Calculated properties

According to HSE12, Au2As (space group Fm-3m) has a lowest q = 0 optical phonon frequency ν_opt (minus sign if imaginary) of 70.79 1/cm.

At the HSE06 level, TiNbGaAl (space group Pmmm) (+2% biaxial strain in the (100) plane, other dimensions held) shows a lowest q = 0 optical phonon frequency ν_opt (minus sign if imaginary) of 161.6 1/cm.

At the PBEsol level, HfAl5 (space group Cmmm) (ε_[001] = +2%, uniaxial) shows a lowest q = 0 optical phonon frequency ν_opt (minus sign if imaginary) of 155.4 1/cm.

At the r2SCAN level, Zn4SeS3F4 (space group P1) shows a lowest q = 0 optical phonon frequency ν_opt (minus sign if imaginary) of 32.81 1/cm, a mean clamped-ion dielectric constant of 3.360 and a static refractive index n(0) averaged over directions of 1.833.

At the GFN1-xTB (tight binding) level, SnZr3S4Se4 (space group P3m1) (remark: doubtful: it relaxed to a cell whose proportions differ from the given one's by over 8%) shows a lowest q = 0 optical phonon frequency ν_opt (minus sign if imaginary) of 60.31 1/cm.

At the PBEsol level, beta-TaNO (space group P21/c) (+1.6% biaxial (010) strain at constant perpendicular cell length) shows a lowest q = 0 optical phonon frequency ν_opt (minus sign if imaginary) of 123.0 1/cm, a mean clamped-ion dielectric constant of 8.841 and a static refractive index n(0) averaged over directions of 2.973.

According to rev-vdW-DF2, CaBi2S4 (space group R-3m) has a lowest q = 0 optical phonon frequency ν_opt (minus sign if imaginary) of 32.19 1/cm.

At the SevenNet-0 (machine-learned potential) level, SrZnO2 (strontium zinc oxide) (space group R-3m) shows a lowest q = 0 optical phonon frequency ν_opt (minus sign if imaginary) of 106.8 1/cm.

At the PET-MAD-S 1.6 (machine-learned potential) level, Cs6Te2SeS (space group P3) shows a lowest q = 0 optical phonon frequency ν_opt (minus sign if imaginary) of 40.54 1/cm.

At the PET-OMat-S (machine-learned potential) level, NiAgCu2Al6 (space group P3m1) shows a lowest q = 0 optical phonon frequency ν_opt (minus sign if imaginary) of 70.38 1/cm.

At the SevenNet-0 (machine-learned potential) level, TiCo4Ga (space group F-43m) shows a lowest q = 0 optical phonon frequency ν_opt (minus sign if imaginary) of 39.20 1/cm.

At the r2SCAN level, Sr3Al2O6 (tristrontium aluminate) (space group I4/mmm) (biaxially strained by +1.6% in the (001) plane) shows a lowest q = 0 optical phonon frequency ν_opt (minus sign if imaginary) of 92.08 1/cm, a κ_l,avg (300 K) of 7.069 W/(m·K), a lattice thermal conductivity perpendicular to the c axis at 300 K of 7.749 W/(m·K), a lattice thermal conductivity in the c direction at 300 K of 5.708 W/(m·K) and a mean κ_lat of the monoisotopic crystal at T = 300 K of 7.086 W/(m·K).

At the MACE-MPA-0 (machine-learned potential) level, LaNiPdAs2 (space group I-4m2) (biaxially strained by +0.5% in the (110) plane) shows a lowest q = 0 optical phonon frequency ν_opt (minus sign if imaginary) of -35.20 1/cm.

At the HSEsol level, BaCaZn2Pb2 (space group P-3m1) shows a lowest q = 0 optical phonon frequency ν_opt (minus sign if imaginary) of 33.20 1/cm.

According to optPBE-vdW, AlGeTe3 (space group P-31m) has a lowest q = 0 optical phonon frequency ν_opt (minus sign if imaginary) of 55.22 1/cm.

At the PBEsol level, MoRh6Si (space group P4/mmm) shows a lowest q = 0 optical phonon frequency ν_opt (minus sign if imaginary) of 84.72 1/cm.

At the r2SCAN level, Sr3Fe2O5 (space group Immm) (at 6 GPa) shows a lowest q = 0 optical phonon frequency ν_opt (minus sign if imaginary) of 89.61 1/cm.

According to PBEsol, RbInSbH (space group P3m1) (lattice parameters set to RbGaSbH values) has a lowest q = 0 optical phonon frequency ν_opt (minus sign if imaginary) of 78.02 1/cm.

As measured, unstrained MgSiO3 (Pbca) has an electronic permittivity of 2.69 (along b, 60 K, polarised infrared reflectance). As measured, unstrained MgSiO3 (clinoenstatite) has a refractive index of 1.654 (at 589 nm, single listed index). At the PBEsol level, akimotoite (MgSiO3) (space group R-3) (+0.75% uniaxial strain along [1-100]) shows a lowest q = 0 optical phonon frequency ν_opt (minus sign if imaginary) of 278.0 1/cm, a mean clamped-ion dielectric constant of 3.210 and a static refractive index n(0) averaged over directions of 1.792.

According to PBEsol, Pt3PdNi4 (space group P4mm) has a lowest q = 0 optical phonon frequency ν_opt (minus sign if imaginary) of 60.07 1/cm.

According to r2SCAN, ThCr2Si2-type SrCo2Si2 has a lowest q = 0 optical phonon frequency ν_opt (minus sign if imaginary) of 153.4 1/cm.

According to r2SCAN, La2FeAlO6 (space group I4/m) (biaxially strained by -1.5% in the (001) plane) (remark: not the ground state) has a lowest q = 0 optical phonon frequency ν_opt (minus sign if imaginary) of -34.38 1/cm.

According to r2SCAN, SrLa2Hg3 (space group P4/mmm) has a lowest q = 0 optical phonon frequency ν_opt (minus sign if imaginary) of 39.28 1/cm.

At the PET-MAD-S 1.6 (machine-learned potential) level, BaCdAl2Si (space group Imm2) shows a lowest q = 0 optical phonon frequency ν_opt (minus sign if imaginary) of 69.36 1/cm.